Calculated properties

With r²SCAN, we obtain for InVO4 in Cmcm a theoretical dE_g^dir/d ln V of 0.05 eV and a bulk modulus of 80.8 GPa. Experiment gives it a bulk modulus of 69 GPa (powder, synchrotron X-ray diffraction in a diamond-anvil cell).
Calculations on LuNi in Pnma, No. 62 with r²SCAN yield an elastic modulus c44 of 44.5 GPa, an elastic modulus c55 of 35.3 GPa and an elastic modulus c66 of 37.0 GPa.
Calculations on Pd3Pt3Cu2 in Pmmm, No. 47 with r²SCAN yield a density of states at the Fermi level of 0.89 per eV per atom.
Calculations on Al2(SeO4)3 in R-3, No. 148 (at 600 K) with r²SCAN yield a median mean free path of heat carriers of 7.1 nm, a median velocity of the phonons responsible for heat conduction of 2.8 km s⁻¹ and a median lifetime of the phonons responsible for heat conduction of 2.1 ps.
With r²SCAN, we obtain for Mn3Pd3Pt2 in Cmmm, No. 65 a number of 3d electrons per manganese atom in filled states of 5.4, a Mn 3d-band center vs. E_F (occupied states) of -3.08 eV, a number of 4d electrons per palladium atom in filled states of 9.4, a Pd 4d-band center vs. E_F (occupied states) of -2.90 eV, a number of 5d electrons per platinum atom in filled states of 9.1 and a Pt 5d-band center vs. E_F (occupied states) of -3.10 eV.
Calculations on hexagonal TaB2 (0001)/D022 NbGa3 (001) with r2SCAN+rVV10 yield a W_sep of 4.62 J m⁻², a shortest distance across the interface of 2.62 Å and a Φ(film) − Φ(substrate) of 0.465 eV.
With LDA, we obtain for TiZnGa in P-6m2, No. 187 a density of states within about 0.2 eV of the Fermi energy of 0.417 states/eV per atom and a ⟨v_F⟩ of 3.581 10⁵ m/s.
Calculations on Mg4HfAg5 in P4/mmm, No. 123 with r²SCAN yield a formation energy from the elements of -0.15 eV per atom.
With r2SCAN+rVV10, we obtain for hcp Lu (10-10)/cubic ZrOS (100) a shortest distance across the interface of 2.09 Å and an interfacial dipole of 1.05 eV.
Calculations on a-Sn11Te89 with r2SCAN+rVV10 (remark: a learned potential made the glass) yield a mass per unit volume of 5.932 g/cm³, a Young modulus of 22.384 GPa, a mean coordination number of 2.673, a bond length averaged over all bonds of 2.934 Å and a formation energy per atom (E_form) of 0.056 eV per atom.
Calculations on Na3AgCl4 in I4/mmm, No. 139 with r²SCAN yield an E above hull of 1 meV per atom, a cohesive energy of the solid of 3.14 eV per atom and a crystal density of 3.03 g/cm³.
With r²SCAN, we obtain for Na3PaTi2S6 in C2/m, No. 12 a titanium electric field gradient (V_zz) of -2.47 ×10²¹ V/m², an EFG asymmetry parameter η at the Ti site of 0.94, an abs(C_Q) for Ti of 14.8 MHz and a highest-frequency Ti NQR line of 2.86 MHz.
With r2SCAN+U+rVV10, we obtain for CoWO3(CO3) in P21/c a formation energy from the elements of -1.78 eV per atom.
With r2SCAN with HSE06 band edges, we obtain for H_i in β-Li3TaO4 (in the growth that favours it most) a formation energy at the VBM for charge state +1 of -2.11 eV, a formation energy at the VBM for charge state 0 of 3.27 eV and a formation energy at the VBM for charge state -1 of 7.19 eV.
With r2SCAN+rVV10, we obtain for NaCdPSe4 in I-4, No. 82 a number of 4d electrons per cadmium atom in filled states of 10, a band center ε_4d − E_VBM of occupied Cd states of -7.76 eV, a number of 3p electrons per phosphorus atom in filled states of 2.9, a number of 4p electrons per selenium atom in filled states of 4.7 and a band center ε_4p − E_VBM of occupied Se states of -1.82 eV.
With r²SCAN, we obtain for ZrMnRh2 in Fm-3m, No. 225 a lattice parameter a of 6.335 Å.
Calculations on NiCo4Ge2 in R-3m, No. 166 (-1.5% biaxial strain in the (0001) plane) with PBEsol yield a lattice parameter a of 3.814 Å, a cell parameter along the c axis of 19.18 Å, a crystal density of 9.067 g/cm³, an average nearest-neighbor distance ⟨d_NN⟩ of 2.331 Å, a min. Co–1NN distance of 2.325 Å and a longest Co bond length in the first coordination shell of 2.732 Å.
With r2SCAN+U, we obtain for Ni2HfGeO6 in R3, No. 146 a valence band effective density of states N_v at 300 K of 9e+20 cm^-3, a splitting between the top valence band and the next same-spin band of 0.00 eV and a ΔE to VB top of opposite spin of 0.10 eV.
Calculations on PO2F in P2_12_12_1, No. 19 with r2SCAN and r2SCAN+rVV10 yield an ω_LO,max of 1428 cm^-1.
With r²SCAN, we obtain for HfFe4Sn in F-43m, No. 216 a shear modulus of 58.0 GPa, a Young modulus of 141 GPa, a Poisson's ratio of 0.22, a crystal density of 9.80 g/cm³, a bulk modulus of 82.6 GPa and an A^U of 0.94.
Calculations on B25C6N25 in Imm2, No. 44 with HSE06 yield a theoretical band gap of 2.76 eV.
With r²SCAN, we obtain for CaAl4 in I4/mmm, No. 139 a colour parameter L* of 82, a CIELAB a* of 2, a b* value of -7 and a chroma C* of 7.
Calculations on an Y16Al15TiO48(121) slab in P-1, No. 2 with r²SCAN yield a γ_surf of 1.63 J m⁻².
Calculations on Al on Zr's site in BaZrO3 in R-3c with r2SCAN with HSE06 band edges yield an ε(0/−1) − E_v of 0.94 eV and an E_c − ε(0/−1) of 3.77 eV.